Calculated properties

| compound | space group | system | functional | remark | result | observed |
|---|---|---|---|---|---|---|
| Ca4SnS5 | I4 | for T = 300 K | r2SCAN | - | cubic anharmonicity of the forces at classical thermal amplitudes as a percentage of the harmonic term 19; percent 4-phonon contribution to τ⁻¹ of heat-carrying phonons 13; coherences' conductivity κC as a percentage of total lattice thermal conductivity 11 | - |
| K2MgNiF6 | P4/mmm | - | r2SCAN+U | - | total magnetic moment per atom 0.00 μB/atom | - |
| NdNi2Si2(103) | I4/mmm | Ni-terminated, with Si beneath | r2SCAN | - | γ_surf 1.44 J/m² | - |
| Sc4AuSnN2 | P-6m2 | - | r2SCAN | - | formation energy -1.37 eV/atom | - |
| Nb5Pd4As4 | I4/m | (110) surface, 7.4 Å film | vdW-DF2 | doubtful: it includes the strain energy of another functional's geometry | γ_surf 0.98 J/m² | - |
| C222_1 Y3TaO7(100)/P2_1/m HfSe3(001) interface | - | - | r2SCAN+rVV10 | - | ideal work of separation (W_sep) 0.355 J/m²; shortest interatomic distance across the interface 3.03 Å; potential step due to the interface dipole -0.00292 eV | - |
| Nb5Pb | Cmmm | - | OFR2 | - | cell volume per atom 18.5 Å³/atom | - |
| NbV2C2 | R-3m | - | r2SCAN | - | Nb 4d partial density of states at the Fermi level per eV per Nb atom 0.33; V 3d partial density of states at the Fermi level per eV per V atom 0.93; C 2p partial density of states at the Fermi level per eV per C atom 0.096 | - |
| Zr2NiRuSb2 | I-42d | - | r2SCAN | - | highest LO frequency of the IR-active modes 261 cm^-1 | - |
| CsUZrTe5 | Pmma | - | r2SCAN+rVV10 | - | N(EF) 0.32 per eV per atom | - |
| GaSe2 | P1 | H at an interstitial site, defect formation energy minimized over growth conditions | r2SCAN+rVV10 with HSE06 band edges | - | energy of defect formation with the Fermi level at the gap centre 1.16 eV | - |
| ScRuPdZn | Pmmm | - | r2SCAN | - | real part of the dielectric constant at a wavelength of 633 nm 4.0; imaginary part of the dielectric constant at a wavelength of 633 nm 24 | - |
| PdSb | P21/m | - | r2SCAN | - | product of resistivity and electron mean free path along the least favourable axis 13.7 ×10⁻¹⁶ Ω m² | - |
| ordered W0.5Mo0.5NiP2 | P-6m2 | - | r2SCAN | - | R at λ = 450 nm 50 %; R at λ = 550 nm 47 %; R at λ = 633 nm 47 %; R at λ = 650 nm 47 % | - |
| Sn(100) bonded to rutile-type SiO2(110) | - | - | r2SCAN+rVV10 | this method failed a lab check: a work of adhesion's change between two substrates | separation work 0.60 J/m²; work of adhesion (capped at twice the metal surface energy) 0.60 J/m²; wetting angle 90 deg | Sn on SiO2: work of adhesion = 0.198 J/m² (1423 K, liquid metal, no Ti added, contact angle) |
| Sr5Sn3 | I4/mcm | - | r2SCAN | - | modulus of rigidity (G) 21 GPa; elastic modulus 50 GPa | - |
| rutile SnO2 | P42/mnm | Na on Sn's site, in the growth that favours it most | r2SCAN with HSE06 band edges | further charges may be stable | energy of defect formation with the Fermi level at the gap centre 6.57 eV | - |
| BaAl(BO3)F2 | P-62c | for T = 300 K | r2SCAN | - | a-axis κph within one 100 nm crystallite 2.7 W/(m·K); b-axis lattice thermal conductivity of a single 100 nm grain 2.7 W/(m·K); κL along c in a single 100 nm grain 2.0 W/(m·K) | - |
| Ba2Sn3Bi4 | P-1 | - | r2SCAN+rVV10 | - | R at λ = 450 nm 51 %; R at λ = 550 nm 50 %; R at λ = 633 nm 51 %; R at λ = 650 nm 51 % | - |
| Sc2Mn2C3 | C2/m | - | r2SCAN | - | NN Mn–C separation 1.86 Å; NN Sc–C separation 2.24 Å | - |
| elpasolite Cs2KYbF6 | - | - | r2SCAN | - | NN Yb–F separation 2.14 Å; NN K–F separation 2.55 Å; NN Cs–F separation 3.32 Å | - |
| BaCu4Si2 | I4/mcm | - | r2SCAN | - | lightness (L*) 69; a* value -1; b* -4; C* (CIELAB color) 4 | - |
| Sc2HfN3 | Immm | - | r2SCAN | - | cell volume per atom 11.4 Å³/atom | - |
| LaNi2Al3 | Cmcm | - | r2SCAN | - | cell volume per atom 16.8 Å³/atom | volume = 17.06 Å³/atom (diffraction) |